Computed values

Calculations on xilingolite (Bi2Pb3S6) with r2SCAN+rVV10 yield a calculated smallest valence-to-conduction band separation at the same k-point of 0.76 eV and a calculated E_g (with SOC) of 0.26 eV.
Calculations on Cu2MnRh5 (space group I4/mmm, tetragonal) (+1.6% isotropic strain within the (100) plane) with r²SCAN yield a density of states N(E) averaged over approximately E_F ± 0.2 eV of 1.106 states/eV per atom, a spin polarization near E_F of 38.81 %, a maximum site-projected spin moment of 3.757 μ_B, an E(ε) − E(0) of 5.111 meV per atom and a mean biaxial stress (tension positive) of 3.798 GPa.
Calculations on CuTe8Zr4 (space group F-43m, cubic) with r2SCAN+rVV10 yield a Fermi-level density of states g(E_F) in the presence of SOC of 0.38 per eV per atom.
Calculations on BiF6Tl3 (space group C2/m, monoclinic) with r2SCAN+SOC yield a spin splitting ΔE_VB of 0.00 meV, a valence-band spin-splitting coefficient α of 0.00 eV Å, a conduction band spin-splitting energy of 0.00 meV and a spin-splitting strength α in the conduction band of 0.00 eV Å.
Calculations on IrLaSb2 (space group Cmmm, orthorhombic) with r2SCAN+rVV10 yield a volume-normalised absorption cross-section of a small spherical particle in water over 400–700 nm of 11 μm²/μm³ and a volume-normalised absorption cross-section of a small spherical particle in water over 700–1350 nm of 4.1 μm²/μm³.
Calculations on Ca3BiBrCl2 (space group P4/mmm) with DD-r2SCANH yield a calculated E_gap of 3.31 eV.
Calculations on C6H7K2NO9S (space group P-1) with r2SCAN+rVV10 yield a N-site V_zz of 2.28 ×10²¹ V/m², an asymmetry parameter η of the N EFG tensor of 0.97, an unsigned quadrupole coupling constant (QCC) of N of 1.13 MHz, a frequency of the uppermost N NQR line of 1.12 MHz, a S-site V_zz of 6.82 ×10²¹ V/m² and an asymmetry parameter η of the S EFG tensor of 0.08.
Calculations on 2H beta-GaSe with PET-OMat-S+D3(BJ) (machine-learned potential) (remark: without LO-TO splitting) yield a maximum zone-center phonon frequency (no LO-TO splitting) of 300 cm⁻¹. Measurements on GaSe (P63/mmc) find a highest zone-centre phonon of 306.4 cm⁻¹ (hexagonal layered (beta), single crystal, Raman scattering).
Calculations on Mg4P2Ru5 (space group Pbam, orthorhombic) with r²SCAN yield a mean Bader atomic volume of magnesium of 5.8 Å^3, a mean Bader atomic volume of ruthenium of 22.9 Å^3 and a mean Bader atomic volume of phosphorus of 13.1 Å^3.
Calculations on MgV2O6 (space group C2/m) with r²SCAN yield an E above hull of 19 meV per atom, a crystal binding energy relative to isolated atoms of 5.78 eV per atom and a ρ of 3.17 g/cc.
With r2SCAN+rVV10, we obtain for B1 HoAs(100) on top of α-Ge3N4(10-10) a d_min (film–substrate) of 2.21 Å and a potential step due to the interface dipole of -0.71 eV.
With HSE06, we obtain for NaSeTeY (space group R3m, rhombohedral) a calculated minimum direct energy gap of 3.062 eV.
With r2SCAN+U shifted to the HSE06 gap, we obtain for GaMn2O6Zn (space group P1, triclinic) a calculated absorption edge offset above E_g of 0.39 eV, a direct absorption edge (α = 10 μm⁻¹) of 2.26 eV, a coefficient of direct absorption for 589 nm light of 5.7 per μm and an ideal solar cell efficiency η (thickness L = 0.5 μm, direct absorption) of 20.8 %.
Calculations on Ca6Ag5In (space group Cmmm) with r²SCAN yield an absorptive part of the interband relative permittivity at 0.5 eV of 96, an absorptive part of the interband relative permittivity at 0.75 eV of 39, an absorptive part of the interband relative permittivity at 1 eV of 14, an absorptive part of the interband relative permittivity at 1.25 eV of 7.3, an absorptive part of the interband relative permittivity at 1.5 eV of 5.9 and an absorptive part of the interband relative permittivity at 2 eV of 5.8.
With r2SCAN+rVV10, we obtain for melt-quenched amorphous Si33.7B1.8O53.6N11 (remark: a learned potential made the glass) a mass density of 2.367 g/cc, a Young's modulus of 92.361 GPa, an average cation CN of 3.948, an average bond length of 1.640 Å and an energy of formation of -2.533 eV per atom.
With r2SCAN+rVV10, we obtain for cubic ZnSe(110) on top of tetragonal BaTiO3(110) a separation work of 1.06 J/m^2, a d_min (film–substrate) of 2.00 Å and a potential step due to the interface dipole of 1.89 eV.